Within PBE0, a vacancy of Hf next to interstitial H in HfZrO4 in Pc (an ordered alloy) (remark: v_Hf–H_i(-5) may not be converged; v_Hf can rearrange into a lower defect) is found to have a pairing energy ((Vac_Hf-H_i)^5- formed from Vac_Hf^4- + H_i^-, energy cost of separating the pair) of 0.18 eV.
C10H16ClCuN4S2 in C2/c was studied in HSE, where its calculated smallest direct band-gap energy E_g,dir equals 4.34 eV and its calculated SOC-corrected band gap equals 4.25 eV.
ordered In0.875Ga0.125As0.625Sb0.375 in R3m was studied in GGA-PBEsol, where its lowest q = 0 optical phonon frequency ν_opt (minus sign if imaginary) equals 20.09 cm^-1.
Within r²SCAN, CoHf2N2 in I4/mmm is found to have a largest atomic magnetic moment of 1.02 μB, a J_s of 0.16 T, an absolute value of the spin polarization at E_F of 80 % and a FM stabilisation energy against the most favourable competing order of 18 meV per magnetic atom.
Within r²SCAN, NiRh3Zn4 in P4/mmm is found to have a plasma frequency ω_p of 5.69 eV, a Fermi velocity v_F (rms) of 6.16 ×10⁵ m/s, a ρ_0 × λ of 9.90 ×10⁻¹⁶ Ω m², a minimum plasma frequency of 4.60 eV, a Drude plasma energy (maximum over directions) of 6.17 eV and a ρ_0λ along the best axis of 8.29 ×10⁻¹⁶ Ω m².
Within r²SCAN, Sc3IrC4 in Immm (remark: metallic, and in good metals electrons carry most of the heat) is found to have a K/G of 1.62, a longitudinal sound velocity of 7.41 km/s, a sound velocity v_T (shear mode) of 4.32 km/s, a mean acoustic wave velocity of 4.79 km/s, a T_D of 629 K and a minimum lattice thermal conductivity κ_min of 1.7 W/(m·K).
Within r²SCAN, La5Sc in Cmmm is found to have a C44 of 23.1 GPa, a C55 of 23.1 GPa and a C66 of 24.9 GPa.
Within TASK, CrCo7 in P4/mmm is found to have a net magnetic moment μ of 1.9 Bohr magnetons per atom.
Within r²SCAN, KYSiS4 in P2_1 (evaluated at temperature T = 600 K) is found to have a median heat-carrier MFP of 6.4 nm, a median v_g of heat-carrying phonons of 2.4 km/s and a median τ of heat-carrying phonons of 2.3 ps.
K2NiF4-type calcium orthogermanate (+1% uniaxial deformation along [110]) was studied in HSE, where its atomic volume equals 12 Å³/atom. When unstrained Ca2GeO4 (Pnma) is measured, the volume is 14.46 Å³/atom (295 K, diffraction).
U3As4 in I-43d was studied in HSE, where its net magnetic moment μ equals 0.9 Bohr magnetons per atom. When U3As4 (I-43d) is measured, the saturation moment per atom is 0.733 μB (Th3P4 type).
Cu5Ag in P-6m2 was studied in GGA-PBEsol, where its electron-phonon resistivity at 300 K equals 3 micro-ohm cm.
Within r²SCAN+rVV10 shifted to the HSE06 gap, La7OsBr12 in R-3 is found to have a calculated absorption onset energy minus bandgap of 0.03 eV, an α_dir(589 nm) of 10 per μm and a photovoltaic efficiency limit of a 0.5 μm film from direct optical transitions of 9.1 %.
Within r²SCAN, Y2RuAlC in P4/mmm is found to have an imaginary dielectric function ε_2 (interband only) at 3 eV of 14 and an imaginary dielectric function ε_2 (interband only) at 5 eV of 6.0.
ordered Hf1.5Zr0.5Co in Pmc2_1 was studied in r²SCAN, where its plasma frequency ω_p equals 2.95 eV, its Fermi velocity v_F (rms) equals 2.78 ×10⁵ m/s, its ρ_0 × λ equals 17.7 ×10⁻¹⁶ Ω m², its minimum plasma frequency equals 2.23 eV, its Drude plasma energy (maximum over directions) equals 3.40 eV and its ρ_0λ along the best axis equals 14.3 ×10⁻¹⁶ Ω m².
TiNi2Ir in P4/mmm was studied in r²SCAN, where its electric field gradient V_zz at Ti equals 1.92 ×10²¹ V/m², its quadrupole asymmetry parameter for titanium equals 0.00, its magnitude of e²qQ/h at the Ti site equals 11.4 MHz, its highest zero-field quadrupole resonance frequency of the Ti nuclei equals 2.45 MHz, its electric field gradient V_zz at Ni equals 2.00 ×10²¹ V/m² and its quadrupole asymmetry parameter for nickel equals 0.92.
Within r²SCAN+rVV10, SnSb3Te6 in Cm is found to have a shear modulus of 15.1 GPa, a Young's modulus E of 39.1 GPa, a Poisson coefficient of 0.30, a theoretical density of 6.39 g/cm3, a K of 30.3 GPa and a universal anisotropic index of 1.0.
Within r²SCAN, La2Cu3InGe4 in P-4m2 is found to have an imaginary dielectric function ε_2 (interband only) at 3 eV of 17 and an imaginary dielectric function ε_2 (interband only) at 5 eV of 9.5.
Au2HgSiS3Se in Cm was studied in r²SCAN+D3(BJ)-ATM (remark: doubtful: it relaxed to a cell whose proportions differ from the given one's by over 8%), where its formation energy equals -0.3 eV/atom.
Within r²SCAN, SrMgZn2O4 in I-42m is found to have a formation energy of -2.2 eV/atom.
Within r²SCAN, Co4CuGa11 in P2/m is found to have a C46 of 5.0 GPa.
C2N4O4S3 in C2/c was studied in rVV10, where its calculated electronic band gap equals 1.5 eV.
Within r²SCAN+rVV10, ordered CdTe0.2S0.8 in R3m (evaluated at temperature T = 300 K) is found to have a lattice contribution to the thermal conductivity of 3.6 W/(m·K), a κ_lat without phonon-isotope scattering of 3.7 W/(m·K), a lattice thermal conductivity of a polycrystal with 100 nm grains of 2.5 W/(m·K), a phononic thermal diffusivity of 2.5 mm²/s, a C_V of 1.45 MJ/(m³ K) and an anharmonic phonon linewidth as a percentage of phonon frequency (weighted by heat capacity) of 1.6.
Within GGA-PBEsol, KCu3S2 in P-3m1 (remark: without LO-TO splitting) is found to have a maximum zone-center phonon frequency (no LO-TO splitting) of 438 cm^-1.
YbNiIn2 in Cmcm (-3% uniaxial deformation along [010]) was studied in MACE-MPA-0 (machine-learned potential), where its strain energy E_s equals 2.854 meV atom⁻¹ and its σ (uniaxial, tension positive) equals -1.444 GPa.
A (0001) slab of BaPb2Bi2 in R-3m was studied in RPBE, where its RPBE adsorption energy of H equals 1.12 eV.
A neutral Pt antisite on the Au site (Pt_Au) in PtAu2 in I4/mmm (27-atom supercell, Pt-rich conditions) was studied in HSE (remark: doubtful: it includes the strain energy of another functional's geometry), where its energy of formation equals 0.1 eV.
Within G0W0 from r²SCAN, K2SnNb3O9 in Pmm2 is found to have a reduction in band dispersion at E_F by G₀W₀ corrections to r²SCAN of 5 %, a G0W0 occupied bandwidth (r2SCAN starting point) of 0.55 eV and a G_0W_0(r²SCAN) QP spectral weight Z at the Fermi energy of 0.63.
KCd2MoF8 in P2/m was studied in r²SCAN+U, where its Mo magnetic moment equals 1.75 μB.
A (1 0 0) slab of BaSm2PtO5 in P4/mbm (Sm-terminated, with 2 O beneath, from the bulk band edges) was studied in HSE (remark: 4f levels left out), where its surface IP equals 4.2 eV.
Within GGA-PBEsol, β1-Cu3Al in Fm-3m (+2% biaxial strain in the (111) plane, other dimensions held) is found to have a lowest q = 0 optical phonon frequency ν_opt (minus sign if imaginary) of 140.8 cm^-1.
Mohr's salt ((NH4)2Fe(SO4)2·6H2O) was studied in HSE, where its magnitude of the largest Fe magnetic moment within atomic spheres equals 3.51 μB.